First-principles data

PBEsol+SOC run on trigonal Ba2MnO3 in P-3m1 finished: largest atomic spin magnetic moment = 4.445 μ_B, largest magnitude of the atomic orbital moment μL = 0.001 μ_B
HSE06 run on tetragonal AgCu2GaO4 in I-42m finished: largest atomic spin magnetic moment = 0.743 μ_B
GAM run on monoclinic TbHO2 finished: largest atomic spin magnetic moment = 5.722 μ_B [lab value: ordered moment 8.02 μB (for Tb, at 4.2 K, by neutron diffraction, on a powder)]
r²SCAN run on Mg2TiO4 in Pbam, Nb substituting for Ti, 1 in 4 finished: largest atomic spin magnetic moment = 0.342 μ_B
r²SCAN run on monoclinic CuV3O8 in C2/m (remark: doubtful) finished: largest atomic spin magnetic moment = 0.745 μ_B, electronic density of states near the Fermi level (within about 0.4 eV) = 0.271 states/eV per atom, DOS spin polarization near EF = 25.72 %
HSE06 run on Sr2RhCuO6, (100)-oriented film, roughly 10 Å in thickness, outermost O sites occupied by C finished: largest atomic spin magnetic moment = 1.090 μ_B
MS0 run on CoSnF6 in R-3 finished: largest atomic spin magnetic moment = 2.789 μ_B
r²SCAN run on monoclinic Mg2CrN3 in C2/c, fixed Mg2WN3 cell finished: largest atomic spin magnetic moment = 1.056 μ_B
LDA run on cubic MgMn3Te4 in P-43m (remark: not the ground state) finished: largest atomic spin magnetic moment = 4.320 μ_B
LAK run on TiCrNiAl in F-43m finished: largest atomic spin magnetic moment = 3.736 μ_B
HSE06 run on TiTaV2O6 in R3 (remark: doubtful) finished: largest atomic spin magnetic moment = 2.529 μ_B
r²SCAN run on ScNiF6 in R-3 finished: largest atomic spin magnetic moment = 2.259 μ_B
HSE03 run on rhombohedral Sc3FeSe6 in R-3 (remark: doubtful: the run may have ended in a false, metastable or unconverged electronic or spin state) finished: largest atomic spin magnetic moment = 3.885 μ_B
r²SCAN+rVV10 run on cubic Ni4SnSiO8 in F-43m finished: largest atomic spin magnetic moment = 1.668 μ_B
HSE06 run on (0001) rhombohedral NiGeO3 surface in R-3, film thickness 13.6 Å finished: largest atomic spin magnetic moment = 1.745 μ_B
r²SCAN-L run on TaMnIr2 in Pmmm, +1.5% biaxial strain in the (001) plane (remark: not the ground state; doubtful: the cells may be in different spin or electronic states, so their differences needn't come from the stated change) finished: largest atomic spin magnetic moment = 2.347 μ_B
sX-LDA run on orthorhombic BaCu3O4 in Cmmm (remark: doubtful) finished: largest atomic spin magnetic moment = 0.778 μ_B
HSE06 run on orthorhombic Tl2CrFCl3 in Immm finished: largest atomic spin magnetic moment = 3.314 μ_B
HSE06 run on rhombohedral MnS2 (manganese disulfide) in R-3m finished: largest atomic spin magnetic moment = 3.368 μ_B [lab value: MnS2 (Pa-3): ordered moment 5 μB (for Mn, 4.2 K)]
HSE06 run on rhombohedral Ti3GaVSe8 in R3m finished: largest atomic spin magnetic moment = 2.171 μ_B
MS2 run on orthorhombic ordered MnS0.5Te0.5 in Pmn21, 1.5 GPa finished: largest atomic spin magnetic moment = 4.480 μ_B
HSE06+D3(BJ) run on triclinic C10H24Cu2N4O8 in P-1 (remark: not the ground state) finished: largest atomic spin magnetic moment = 0.686 μ_B
GGA-PBEsol run on tetragonal FeCuC5N6O in I4mm, +1.6% biaxial strain parallel to (110) finished: largest atomic spin magnetic moment = 0.631 μ_B, energy relative to the unstrained structure = 2.414 meV/atom, average in-plane stress (σxx + σyy)/2 (tensile > 0) = 1.408 GPa
PBEsol+SOC run on In2PbMnCl6 in R-3 finished: largest atomic spin magnetic moment = 4.381 μ_B, largest magnitude of the atomic orbital moment μL = 0.007 μ_B